At the r²SCAN + SOC level, NbVAl [Imma] shows an orbital moment per V atom (M ∥ c) of -0.020 μB. According to r²SCAN shifted to the HSE06 gap + SOC, GaLiI4 [P21/c] has a refractive index n (λ → ∞) of 2.07, an ε_inf of 4.27, a refractive index at 589 nm of 2.16, a Δn (long-wavelength limit) of 0.056, a double refraction for 589 nm light of 0.068 and a constringence of 15. At the r²SCAN+rVV10 level, Cu2GaBTe4 [I-4] shows a V/N of 24.1 Å³ per atom. According to r2SCAN meta-GGA, Ag4Te [I4/m] has a bare plasma frequency ωpl of 3.40 eV, an rms band velocity at the Fermi level of 8.08 ×10⁵ m/s, a resistivity–mean free path product (ρλ) of 35.4 ×10⁻¹⁶ Ω m², a plasma frequency along the direction where it is lowest of 2.88 eV, a maximum Drude plasma frequency of 3.64 eV and a ρλ product along the best axis of 31.1 ×10⁻¹⁶ Ω m². According to r²SCAN+rVV10, the CuZn(110)–single-layer InSe interface has a Wad (unrelaxed) of 0.470 J/m², a sheet-to-surface distance of 2.669 angstrom, a WF of the contact of 4.875 eV and a change in vacuum level upon adsorption of the 2D material of -0.463 eV. At the r2SCAN meta-GGA level, BiY3Li4S8 [R-3m] shows an electric field gradient Vzz at Y of -0.88 ×10²¹ V/m², an Y-site field-gradient asymmetry parameter of 0.79, an electric field gradient Vzz at Bi of -1.42 ×10²¹ V/m², a Bi-site field-gradient asymmetry parameter of 0.00, a Bi quadrupolar coupling constant CQ (absolute value) of 14.5 MHz and a max. NQR freq. (Bi) of 2.41 MHz. At the r²SCAN+rVV10 level, C28H20N2 [P-1] shows an avg. Bader charge (C) of 0.05 e, an avg. Bader charge (H) of 0.06 e and an avg. Bader charge (N) of -1.29 e. At the r²SCAN+rVV10 level, C15H14N2OS [P-1] shows an electric field gradient Vzz at O of -15.3 ×10²¹ V/m², an O-site field-gradient asymmetry parameter of 0.10, an O quadrupolar coupling constant CQ (absolute value) of 9.46 MHz, a max. NQR freq. (O) of 2.83 MHz, an electric field gradient Vzz at S of -19.2 ×10²¹ V/m² and a S-site field-gradient asymmetry parameter of 0.99. According to HSE06+D3, 2H-SnS2 [P-3m1] has a calculated smallest valence-to-conduction band gap at the same k-point of 2.831 eV. When it is measured, the smallest direct gap is 2.88 eV (optical measurement). At the r2SCAN meta-GGA level, Y2CaO4 [Fd-3m] shows a lattice parameter a of 9.600 angstrom, a ρ_calc of 4.232 g/cm^3 and a mean nearest-neighbor separation of 2.284 angstrom. According to DFT (PBEsol), ordered CdS0.25Se0.75 [Cmmm] has a V/N of 21.5 Å³ per atom. At the HSE06 hybrid DFT level, BaAgZn2 [Fm-3m] (remark: doubtful: it includes the strain energy of another functional's geometry) shows a ΔEf of 0.00 eV atom⁻¹.